Experiment gives Al2SiO5 (Pnnm) a thermal conductivity of 7.58 W/(m K) (andalusite, 293 K) and a thermal conductivity of 11 W/(m K) (andalusite, single crystal, 273 K, crystal orientation unknown). We ran r²SCAN+rVV10 on andalusite (Al₂SiO₅) and found that its a-axis lattice thermal conductivity at 300 K (r2SCAN, phonon BTE) is 8.10 W m⁻¹ K⁻¹, its κ_lat,b (300 K, BTE, r2SCAN) is 14.65 W m⁻¹ K⁻¹, its c-axis lattice thermal conductivity at 300 K from the Boltzmann transport equation with r2SCAN is 16.31 W m⁻¹ K⁻¹, its Λ_50 at 300 K (phonon BTE, r2SCAN) is 56.8 nm, its isotopically pure average lattice thermal conductivity at 300 K (r2SCAN, BTE) is 13.08 W m⁻¹ K⁻¹ and its r2SCAN BTE 4ph share of heat-carrying phonon scattering at T = 300 K is 7.5 %.

When monoclinic AuGeAs in C2 is calculated with r²SCAN+rVV10, the a-axis lattice thermal conductivity at 300 K (r2SCAN, phonon BTE) is 14.92 W m⁻¹ K⁻¹, the κ_lat,b (300 K, BTE, r2SCAN) is 24.48 W m⁻¹ K⁻¹, the c-axis lattice thermal conductivity at 300 K from the Boltzmann transport equation with r2SCAN is 25.35 W m⁻¹ K⁻¹, the Λ_50 at 300 K (phonon BTE, r2SCAN) is 187.0 nm, the isotopically pure average lattice thermal conductivity at 300 K (r2SCAN, BTE) is 20.74 W m⁻¹ K⁻¹ and the r2SCAN BTE 4ph share of heat-carrying phonon scattering at T = 300 K is 8.0 %.

We ran r²SCAN+rVV10 on Sc2TeS2 in Immm and found that its a-axis lattice thermal conductivity at 300 K (r2SCAN, phonon BTE) is 6.78 W m⁻¹ K⁻¹, its κ_lat,b (300 K, BTE, r2SCAN) is 7.97 W m⁻¹ K⁻¹, its c-axis lattice thermal conductivity at 300 K from the Boltzmann transport equation with r2SCAN is 5.02 W m⁻¹ K⁻¹, its Λ_50 at 300 K (phonon BTE, r2SCAN) is 24.3 nm, its isotopically pure average lattice thermal conductivity at 300 K (r2SCAN, BTE) is 6.67 W m⁻¹ K⁻¹ and its r2SCAN BTE 4ph share of heat-carrying phonon scattering at T = 300 K is 17.9 %.

We ran r2SCAN on orthorhombic InAuSiTe₄ in P222 and found that its a-axis lattice thermal conductivity at 300 K (r2SCAN, phonon BTE) is 1.01 W m⁻¹ K⁻¹, its κ_lat,b (300 K, BTE, r2SCAN) is 0.90 W m⁻¹ K⁻¹, its c-axis lattice thermal conductivity at 300 K from the Boltzmann transport equation with r2SCAN is 0.74 W m⁻¹ K⁻¹, its Λ_50 at 300 K (phonon BTE, r2SCAN) is 16.5 nm, its isotopically pure average lattice thermal conductivity at 300 K (r2SCAN, BTE) is 0.90 W m⁻¹ K⁻¹ and its r2SCAN BTE 4ph share of heat-carrying phonon scattering at T = 300 K is 24.4 %.

We ran r²SCAN+rVV10 on tetragonal ordered AlSb₀.₅P₀.₅ in I-42d and found that its a-axis lattice thermal conductivity at 300 K (r2SCAN, phonon BTE) is 32.55 W m⁻¹ K⁻¹, its κ_lat,b (300 K, BTE, r2SCAN) is 32.55 W m⁻¹ K⁻¹, its c-axis lattice thermal conductivity at 300 K from the Boltzmann transport equation with r2SCAN is 30.18 W m⁻¹ K⁻¹, its Λ_50 at 300 K (phonon BTE, r2SCAN) is 539.5 nm, its isotopically pure average lattice thermal conductivity at 300 K (r2SCAN, BTE) is 32.14 W m⁻¹ K⁻¹ and its r2SCAN BTE 4ph share of heat-carrying phonon scattering at T = 300 K is 7.7 %.

When tetragonal thallium indium diselenide in I4/mcm is calculated with r²SCAN+rVV10, the a-axis lattice thermal conductivity at 300 K (r2SCAN, phonon BTE) is 0.40 W m⁻¹ K⁻¹, the κ_lat,b (300 K, BTE, r2SCAN) is 0.40 W m⁻¹ K⁻¹, the c-axis lattice thermal conductivity at 300 K from the Boltzmann transport equation with r2SCAN is 1.49 W m⁻¹ K⁻¹, the Λ_50 at 300 K (phonon BTE, r2SCAN) is 4.1 nm, the isotopically pure average lattice thermal conductivity at 300 K (r2SCAN, BTE) is 0.77 W m⁻¹ K⁻¹ and the r2SCAN BTE 4ph share of heat-carrying phonon scattering at T = 300 K is 32.0 %.

When orthorhombic CdGdCsTe₃ in Cmcm is calculated with r²SCAN+rVV10 (remark: without scattering by spins), the a-axis lattice thermal conductivity at 300 K (r2SCAN, phonon BTE) is 1.49 W m⁻¹ K⁻¹, the κ_lat,b (300 K, BTE, r2SCAN) is 0.45 W m⁻¹ K⁻¹, the c-axis lattice thermal conductivity at 300 K from the Boltzmann transport equation with r2SCAN is 1.03 W m⁻¹ K⁻¹, the isotopically pure average lattice thermal conductivity at 300 K (r2SCAN, BTE) is 1.00 W m⁻¹ K⁻¹ and the highest principal lattice thermal conductivity (LTC) at 300 K from an r2SCAN phonon BTE calculation is 1.49 W m⁻¹ K⁻¹.

When hexagonal Ta₄SrO₁₁ in P6₃22 is calculated with r2SCAN, the a-axis lattice thermal conductivity at 300 K (r2SCAN, phonon BTE) is 1.74 W m⁻¹ K⁻¹, the κ_lat,b (300 K, BTE, r2SCAN) is 1.74 W m⁻¹ K⁻¹, the c-axis lattice thermal conductivity at 300 K from the Boltzmann transport equation with r2SCAN is 3.09 W m⁻¹ K⁻¹, the Λ_50 at 300 K (phonon BTE, r2SCAN) is 9.3 nm, the isotopically pure average lattice thermal conductivity at 300 K (r2SCAN, BTE) is 2.23 W m⁻¹ K⁻¹ and the r2SCAN BTE 4ph share of heat-carrying phonon scattering at T = 300 K is 21.8 %.

We ran r2SCAN on stannite copper cadmium germanium selenide in I-42m and found that its a-axis lattice thermal conductivity at 300 K (r2SCAN, phonon BTE) is 4.31 W m⁻¹ K⁻¹, its κ_lat,b (300 K, BTE, r2SCAN) is 4.31 W m⁻¹ K⁻¹, its c-axis lattice thermal conductivity at 300 K from the Boltzmann transport equation with r2SCAN is 3.85 W m⁻¹ K⁻¹, its Λ_50 at 300 K (phonon BTE, r2SCAN) is 129.9 nm, its isotopically pure average lattice thermal conductivity at 300 K (r2SCAN, BTE) is 4.19 W m⁻¹ K⁻¹ and its r2SCAN BTE 4ph share of heat-carrying phonon scattering at T = 300 K is 17.9 %.

When rhombohedral BiLuTe₃ in R3m is calculated with r²SCAN+rVV10, the a-axis lattice thermal conductivity at 300 K (r2SCAN, phonon BTE) is 2.86 W m⁻¹ K⁻¹, the κ_lat,b (300 K, BTE, r2SCAN) is 2.86 W m⁻¹ K⁻¹, the c-axis lattice thermal conductivity at 300 K from the Boltzmann transport equation with r2SCAN is 0.90 W m⁻¹ K⁻¹, the Λ_50 at 300 K (phonon BTE, r2SCAN) is 43.5 nm, the isotopically pure average lattice thermal conductivity at 300 K (r2SCAN, BTE) is 2.22 W m⁻¹ K⁻¹ and the r2SCAN BTE 4ph share of heat-carrying phonon scattering at T = 300 K is 6.6 %.

Measurements on ZnTe (F-43m) find a thermal conductivity of 18 W/(m K) (300 K). When zinc-blende ZnTe is calculated with r2SCAN, the a-axis lattice thermal conductivity at 300 K (r2SCAN, phonon BTE) is 19.12 W m⁻¹ K⁻¹, the κ_lat,b (300 K, BTE, r2SCAN) is 19.12 W m⁻¹ K⁻¹, the c-axis lattice thermal conductivity at 300 K from the Boltzmann transport equation with r2SCAN is 19.12 W m⁻¹ K⁻¹, the Λ_50 at 300 K (phonon BTE, r2SCAN) is 461.8 nm, the isotopically pure average lattice thermal conductivity at 300 K (r2SCAN, BTE) is 19.95 W m⁻¹ K⁻¹ and the r2SCAN BTE 4ph share of heat-carrying phonon scattering at T = 300 K is 23.0 %.

When orthorhombic silicon disulfide is calculated with r²SCAN+rVV10, the a-axis lattice thermal conductivity at 300 K (r2SCAN, phonon BTE) is 1.07 W m⁻¹ K⁻¹, the κ_lat,b (300 K, BTE, r2SCAN) is 1.21 W m⁻¹ K⁻¹, the c-axis lattice thermal conductivity at 300 K from the Boltzmann transport equation with r2SCAN is 35.25 W m⁻¹ K⁻¹, the Λ_50 at 300 K (phonon BTE, r2SCAN) is 29.3 nm, the isotopically pure average lattice thermal conductivity at 300 K (r2SCAN, BTE) is 12.73 W m⁻¹ K⁻¹ and the r2SCAN BTE 4ph share of heat-carrying phonon scattering at T = 300 K is 20.4 %.

In the lab, CuGaTe2 (I-42d) shows a thermal conductivity of 5.5 W/(m K) (polycrystal, 97% dense, 300 K, absolute steady-state method) and a thermal conductivity of 6.7 W/(m K) (300 K, less the electrons' part, lattice part). When chalcopyrite CuGaTe2 in I-42d is calculated with r²SCAN+rVV10, the a-axis lattice thermal conductivity at 300 K (r2SCAN, phonon BTE) is 13.16 W m⁻¹ K⁻¹, the κ_lat,b (300 K, BTE, r2SCAN) is 13.16 W m⁻¹ K⁻¹, the c-axis lattice thermal conductivity at 300 K from the Boltzmann transport equation with r2SCAN is 13.14 W m⁻¹ K⁻¹, the Λ_50 at 300 K (phonon BTE, r2SCAN) is 193.6 nm, the isotopically pure average lattice thermal conductivity at 300 K (r2SCAN, BTE) is 13.42 W m⁻¹ K⁻¹ and the r2SCAN BTE 4ph share of heat-carrying phonon scattering at T = 300 K is 15.9 %.